DFT results

CaY3 (P-6m2); r2SCAN+rVV10; ΔHf: 0.0 eV/atom
KBS2 (R-3c); DFT-r2SCAN; ΔHf: -1.0 eV/atom
Rb6HCl5 (C2/m); r2SCAN+rVV10; ΔHf: -1.9 eV/atom
PtGeSe (Pca21); HSE06+D3; ΔHf: -0.7 eV/atom
Cu2Ru3O8 (C2/m); DFT-r2SCAN; ΔHf: -1.0 eV/atom
Ti2SnSe6 (C2/m); r2SCAN+rVV10; ΔHf: -1.0 eV/atom
Cu3SbSe4 (I-42m); r2SCAN+rVV10, corrected for spin-orbit coupling; ΔHf: -0.2 eV/atom [expt.: formation enthalpy -178.6 kJ/mol (powder, 298 K, EMF)]
TaMoGe2Si2 (Amm2); DFT (LDA); ΔHf: -0.4 eV/atom
SrY3Au4Al4 (Pm); DFT-r2SCAN; ΔHf: -0.8 eV/atom
K2Mn3Po4 (Ibam); r2SCAN+rVV10; ΔHf: -0.7 eV/atom
Co3AgCu3 (P6_3mc); MACE-MPA-0 (machine-learned potential); ΔHf: 0.2 eV/atom
ScMg4Zn5 (P4/mmm); DFT-r2SCAN; ΔHf: -0.1 eV/atom
K2TlCuCl4 (Cmcm); r2SCAN+rVV10; ΔHf: -1.6 eV/atom
AuCo2Sn2 (Pmma); mBEEF (remark: doubtful: it includes the strain energy of another functional's geometry); ΔHf: -0.1 eV/atom
CaF2 (Fm-3m); HSE06+D3; ΔHf: -4.2 eV/atom [expt.: formation enthalpy -290 kcal/mol (298 K)]
RuNiZnGa (F-43m); LAK; ΔHf: -0.3 eV/atom
La2AgAl4Si3 (P-4m2); DFT-r2SCAN; ΔHf: -0.4 eV/atom
Sc2In3BN6 (P3m1); SevenNet-l3i5 (machine-learned potential); ΔHf: -0.1 eV/atom
rock-salt GeC (Fm-3m); GAM; ΔHf: 1.5 eV/atom
ZrTa3Si2 (Fmm2); DFT-r2SCAN; ΔHf: -0.6 eV/atom
MgGa2Al2 (I4/mmm); AM05 (remark: doubtful: it includes the strain energy of another functional's geometry); ΔHf: 0.0 eV/atom
Ba6Tc3O14 (P3); DFT-r2SCAN; ΔHf: -2.4 eV/atom
Y2Pt4ZnGa3 (P-4m2); DFT-PBEsol; ΔHf: -0.9 eV/atom
ZrBe2C2 (P-3m1); r2SCAN+rVV10; ΔHf: -0.5 eV/atom
HgSe (P63/mmc); DFT-PBEsol; ΔHf: -0.1 eV/atom [expt.: HgSe (sphalerite, F-43m): formation enthalpy -58.6 kJ/mol]
LaMo6O12 (I4/m); DFT-HSE06; ΔHf: -2.1 eV/atom
NaCaNpCl6 (P-31c); r2SCAN+U; ΔHf: -2.4 eV/atom
Au6ZnGa2 (C2/m); DFT-r2SCAN; ΔHf: -0.1 eV/atom
CaAu2GaAl (P4/nmm); MACE-MPA-0 (machine-learned potential); ΔHf: -0.6 eV/atom
Hf3TiN4 (Pm-3m); DFT-r2SCAN; ΔHf: -1.9 eV/atom
Y4Rh12Si (Im-3m); DFT-r2SCAN; ΔHf: -0.7 eV/atom
C13H8I2O (Ccc2); r2SCAN+rVV10; ΔHf: 0.0 eV/atom